When the Ta-W compound TaW$_{7}$ (space group P4/mmm, no. 123) is calculated with PET-OMAD-S (machine-learned potential), the volume per atom is 16 Å3/atom. We ran r2SCAN and r2SCAN+rVV10 on Ba$_{3}$SbP (space group P2$_{1}$/c, no. 14) and found that its highest polar LO phonon frequency is 244 cm^-1. We ran r2SCAN+rVV10 on the platinum tin telluride PtSnTe (space group Pca2$_{1}$, no. 29) and found that its magnetization M is 0.0 μ_B/atom. We ran r²SCAN on K$_{3}$Sc$_{3}$Po$_{2}$Se$_{4}$ (space group C2/m, no. 12) and found that its density is 4.72 g/cc and its cohesive energy is 4.06 eV atom⁻¹. We ran r²SCAN on Zr$_{2}$PdNiCu$_{2}$In$_{2}$ (space group P$\bar{4}$m2, no. 115) and found that its lattice parameter a is 4.508 Å, its c is 6.477 Å, its density is 8.884 g/cc and its average nearest-neighbor distance is 2.755 Å. We ran mBEEF on the Cr-Nb compound CrNb (space group Pm$\bar{3}$m, no. 221) and found that its D(E) averaged from about 0.2 eV below to about 0.2 eV above E$_{F}$ is 0.802 states/eV per atom and its average v$_{F}$ is 5.843 10⁵ m/s. When Rb2YH5 (space group I4mm) is calculated with HISS, the lowest q = 0 optical phonon frequency ν$_{opt}$ (minus sign if imaginary) is -132.1 cm^-1. We ran DD-RSH-CAM on Cl on Se's site in GeAsSe (space group Pnna) and found that its photoluminescence linewidth at 300 K for recombination of a valence-band hole with the defect in charge state 0 is 0.44 eV. When ordered GeS$_{0.25}$Se$_{0.75}$ (space group Pm, no. 6) ([010] axis strained uniaxially by +1%) is calculated with mBJ, the harmonic mean of the directional hole effective masses is 1.256 m_e. When YAgAl2 (space group Cmcm) is calculated with r²SCAN, the ρλ along the worst axis is 24.3 ×10⁻¹⁶ Ω m². When the magnesium cadmium sulfide Mg$_{5}$CdS$_{6}$ (space group C2/m, no. 12) is calculated with a hybrid's calculation of manganese's light (HSE06 ΔSCF on r2SCAN+U's structure, scaled to measurement), the photon energy of Mn(II) emission is 1.858 eV. We ran HSE06+SOC on conduction-band electrons in Na$_{2}$P$_{2}$S$_{6}$ (space group P2$_{1}$/m, no. 11) and found that its max. power factor/τ (T = 300 K) is 8.8 ×10¹⁰ W/(m K² s).